First-principles data

According to r2SCAN+rVV10, NaAs$_{4}$O$_{6}$At (space group P6/mmm) has an electron effective mass in the ab plane of 0.39 mₑ and an electron m* (∥ c) of 0.73 mₑ.

According to mBJ, the indium gallium antimonide In$_{4}$GaSb$_{5}$ (space group I$\bar{4}$) has a hole effective mass (harmonic mean over directions) of 0.065 mₑ.

According to r²SCAN, Ti3Ni4Ga (space group P4/mmm) has a Ga 4p PDOS per atom integrated over occupied states of 2.8 and a centre of gravity of the occupied Ga 4p states with respect to the Fermi energy of -3.72 eV.

At the r2SCAN+rVV10 level, the rubidium yttrium plutonium selenide Rb$_{2}$YPuSe$_{4}$ (space group P2/m) shows a Se 4p PDOS per atom integrated over occupied states of 4.8 and an occupied Se 4p band center relative to the valence band maximum of -2.53 eV.

At the GGA-PBEsol level, La$_{\mathrm{Sr}}$ (12-fold site) in Sr-In compound Sr$_{3}$In$_{11}$ (space group C2/m) (1-in-6 replacement) shows a substitutional energy of -0.15 eV.

At the HSE06 level, the (001) facet of rubidium tetrabromozincate (Rb$_{2}$ZnBr$_{4}$) (space group Pnma) (Rb termination above 2 Br, from the bulk band edges) shows a surface electron affinity (EA) of 1.70 eV.

According to HSE06, the calcium hafnium oxide Ca$_{2}$HfO$_{4}$ (space group Pbam) has a calculated minimum direct band gap of 5.47 eV.

According to r2SCAN+rVV10 with HSE06 band edges, Ge on P's site in SrCaP2 (space group P-62m) (site 2e at 0 0 0.19) has a (+/0) donor level above the valence band of 0.17 eV, a (+/0) donor level below the conduction band of 0.96 eV, a (0/-) acceptor level above the valence band of 0.57 eV and a (0/-) acceptor level below the conduction band of 0.56 eV.

At the r2SCAN+rVV10 level, the Ca-La-Rh compound CaLaRh (space group R$\bar{3}$m) shows an E$_{exf}$ of 43.1 meV/Å², an energy per atom required to isolate a layer from the bulk of 106 meV per atom, an exfoliation energy for a more favorable stacking order of 46.4 meV/Å², a N(E$_{F}$) of the monolayer of 0.73 per eV per atom and a work function of the layer of 2.57 eV.

At the r2SCAN+rVV10 level, SrBi5 (space group Cmmm) shows a ħω_p of 5.11 eV, an rms electron group velocity at E$_{F}$ of 8.11 ×10⁵ m/s, a resistivity–mean free path product (ρλ) of 16.6 ×10⁻¹⁶ Ω m², a minimum plasma frequency of 4.88 eV, a maximum plasma energy ħω_p of 5.51 eV and a resistivity scaling figure of merit ρλ for the best axis of 15.1 ×10⁻¹⁶ Ω m².

According to r2SCAN+U, ErMnO3 (space group Pnma) (at 300 K) has a median MFP of heat-carrying phonons of 28 nm, a median v$_{g}$ of heat-carrying phonons of 2.7 km/s and a median phonon lifetime (heat-carrying modes) of 9.9 ps.

At the PET-OMat-S (machine-learned potential) level, Pu2C3-type yttrium sesquicarbide (+0.8% [001] uniaxial strain) shows a mean atomic volume of 14.1 Å³ per atom.

At the r²SCAN level, Ba6Cd2In (space group Fmmm) shows an interband ε$_{2}$ at 3 eV of 4.7 and an interband ε$_{2}$ at 5 eV of 2.4.

At the r2SCAN with HSE06 band edges level, Mn$_{\mathrm{Ta}}$ in B-tantalum pentoxide (Δμ at the growth limit of lowest defect ΔH$_{f}$) shows a ΔE$_{f}$(q = 0) with the Fermi energy at the VBM of 2.18 eV, a ΔE$_{f}$(q = -1) with the Fermi energy at the VBM of 3.40 eV, a ΔE$_{f}$(q = -2) with the Fermi energy at the VBM of 6.30 eV and a ΔE$_{f}$(q = -3) with the Fermi energy at the VBM of 9.72 eV.

At the r2SCAN+U level, the copper gallium fluoride Cu$_{3}$GaF$_{8}$ (space group P2$_{1}$) shows a F 2p PDOS per atom integrated over occupied states of 5.6 and an occupied F 2p band center relative to the valence band maximum of -5.70 eV.

At the PBE+D3 level, Ir2S3 (space group Pbcn) shows a mean atomic volume of 15.6 Å³ per atom.

According to r²SCAN, Ti$_{2}$CN (space group P4/mmm) has an interband ε$_{2}$ at 3 eV of 12 and an interband ε$_{2}$ at 5 eV of 11.

According to r²SCAN, the Co-Ti-Ga compound Co$_{2}$TiGa (space group P4/mmm) has a size of the Ti NMR quadrupolar coupling C$_{Q}$ of 4.80 MHz, a max. NQR freq. (Ti) of 1.03 MHz, a zz component of the Ga electric-field-gradient tensor in its principal axis system of 5.70 ×10²¹ V/m², an asymmetry parameter of the electric field gradient at Ga of 0.00, a size of the Ga NMR quadrupolar coupling C$_{Q}$ of 23.6 MHz and a max. NQR freq. (Ga) of 11.8 MHz.

According to r2SCAN with HSE06 band edges, O-terminated diamond(100) contacted by TiC (remark: this method failed its lab check) has an n-type barrier height of 3.38 eV and a p-type barrier height of 1.91 eV.

At the r2SCAN+rVV10 level, Cd(SH)Br (space group P63mc) shows an energy above hull (E$_{hull}$) of 13 meV per atom, a cohesive energy E$_{c}$ of 2.70 eV atom⁻¹ and a crystallographic density D$_{x}$ of 4.34 g/cc.

According to r2SCAN with HSE06 band edges, Ta$_{3}$Pt on top of a-SiO$_{2}$ (remark: a learned potential made the glass; doubtful) has a p-type barrier height of 4.94 eV.

At the LDA level, CdZn4Se4Te (space group R3m) (at 1 GPa) shows a mean atomic volume of 23.6 Å³ per atom.

According to r2SCAN+rVV10, C5H5F3N2O3 (space group P21/c) has a mean atomic volume of 9.5 Å³ per atom. In the lab, it shows a volume of 10.21 Å³/atom (113 K, diffraction).

At the HSE06 level, lithium calcium silicate (Li$_{2}$CaSiO$_{4}$) (space group I$\bar{4}$2m) shows a calculated E$_{gap}$ of 7.22 eV.

According to r2SCAN+rVV10 and r2SCAN, C$_{8}$H$_{6}$N$_{6}$NiZn (space group C2/c) has a vibrational frequency with the highest IR intensity of 2217 cm⁻¹, an intensity of the strongest IR band of 834 km/mol, a total integrated IR intensity of 2795 km/mol and a maximum polar LO phonon wavenumber of 3119 cm⁻¹.

According to r2SCAN+rVV10, C$_{7}$H$_{4}$FeN$_{2}$O$_{6}$ (space group Pna2$_{1}$) has a conduction-band density-of-states effective mass of 19 mₑ, an effective conduction band density of states (300 K) of 2e+21 cm⁻³, an energy of the next same-spin conduction band above the lowest conduction band of 0.00 eV, a valence-band density-of-states effective mass of 25 mₑ, an effective density of states in the valence band at 300 K of 3.1e+21 cm⁻³ and a separation of the two highest valence bands in the VBM spin channel of 0.00 eV.

According to r2SCAN+rVV10, the cesium rubidium selenide CsRbSe$_{3}$ (space group Cmc2$_{1}$) has a conduction-band density-of-states effective mass of 0.84 mₑ, an effective conduction band density of states (300 K) of 1.9e+19 cm⁻³, an energy difference between the first and second conduction bands of 0.90 eV, a hole effective mass of 3.3 mₑ, a valence-band density-of-states effective mass of 5.2 mₑ and an effective density of states in the valence band at 300 K of 3e+20 cm⁻³.

At the r2SCAN+rVV10 level, Nd$_{2}$B$_{6}$O$_{10}$(OH)$_{4}$·H$_{2}$O (space group C2/c) shows a valence-band density-of-states effective mass of 7.5 mₑ, an effective density of states in the valence band at 300 K of 5.2e+20 cm⁻³ and a valence-band separation E$_{v1}$ − E$_{v2}$ of 0.00 eV.

According to r²SCAN, the Ba-Mg-Zn compound Ba$_{8}$MgZn$_{2}$ (space group C2/m) has a mean atomic volume of 47.1 Å³ per atom.

At the r²SCAN level, Bi6HfO8(PO4)2 (space group C2) shows a ΔH$_{f}$ of -2.00 eV atom⁻¹.

At the r2SCAN+rVV10 with HSE06 band edges level, P63/mmc Ru(0001) on P-3m1 CaMg2N2(0001) (remark: this method failed a lab check: a barrier's change between two metals on one substrate) shows an n-type barrier height of 2.58 eV and a p-type barrier height of 0.73 eV.

At the r2SCAN+rVV10 level, single-layer MoSi$_{2}$N$_{4}$ on a Pd(100) electrode shows an unrelaxed separation energy per unit area of 0.692 J m⁻², an interfacial spacing of 2.53 angstrom, a WF of the contact of 5.15 eV and a vacuum-level shift ΔE$_{vac}$ upon sheet adsorption of -1.15 eV.